DFT results

compound, symmetry, system, theory, Poisson's ratio from the Hill-averaged bulk and shear moduli, polycrystalline longitudinal elastic wave velocity v_l [km/s], transverse wave speed c_T in a polycrystalline solid [km/s], Debye temperature derived from elastic moduli [K], measured
cubic barium chloride, -, -, LDA, 0.337, 3.896, 1.934, 207.7, -
ZnTe, F-43m, at 3 GPa, PBEsol, 0.331, 4.006, 2.014, 225.5, "ZnTe (F-43m) at ambient pressure: Poisson's ratio = 0.31, longitudinal speed of sound = 3.8 km/s (298 K); ZnTe (cubic, F-43m) at ambient pressure: Debye temperature = 225 K (single crystal)"
VFe2In intermetallic, No. 225, -, PBEsol, 0.319, 6.085, 3.139, 448.0, -
L12 Pd3Pb, -, -, LDA, 0.354, 4.318, 2.050, 272.4, -
rock-salt rubidium chloride, -, -, PBE, 0.272, 3.025, 1.694, 167.7, "Poisson's ratio = 0.29 (cubic, 293 K, polycrystalline average calculated from single-crystal elastic data), longitudinal speed of sound = 3.094 km/s (rock salt, 300 K, Hill average from single-crystal stiffnesses, ultrasonic pulse), transverse speed of sound = 1.62 km/s (B1, polycrystal), Debye temperature = 165 K (calorimetric, limit T to 0 K)"
NaCl-type scandium bismuthide, -, -, PET-OMAD-S (machine-learned potential), 0.243, 3.573, 2.081, 231.6, -
A15 V3Ir, -, -, PBEsol, 0.284, 6.329, 3.477, 488.1, "Debye temperature = 460 K (calorimetric, specific heat)"
cubic aluminum antimonide, -, pressurized to 2 GPa, PBEsol, 0.298, 4.816, 2.584, 282.4, "AlSb (F-43m) at ambient pressure: Poisson's ratio = 0.26 (polycrystal, 298 K), longitudinal speed of sound = 4.91 km/s, transverse speed of sound = 2.84 km/s; AlSb (zincblende, F-43m) at ambient pressure: Debye temperature = 295.4 K (from elastic constants, referred to 0 K)"
C15 HfNi2, -, -, PBEsol, 0.300, 5.069, 2.709, 380.8, -
LuIn3 intermetallic, No. 221, -, PBEsol, 0.303, 3.305, 1.756, 205.0, "Debye temperature = 151 K (single crystal, Grüneisen-Bloch fit to resistivity)"
cubic boron arsenide, No. 216, +0.8% (111) biaxial strain, PBEsol, 0.138, 7.624, 4.941, 673.7, "unstrained BAs (cubic, F-43m): Poisson's ratio = 0.22; unstrained BAs (zincblende, F-43m): Debye temperature = 800 K"
Ti2RuAl intermetallic, No. 225, -, PBEsol, 0.409, 5.864, 2.296, 315.1, -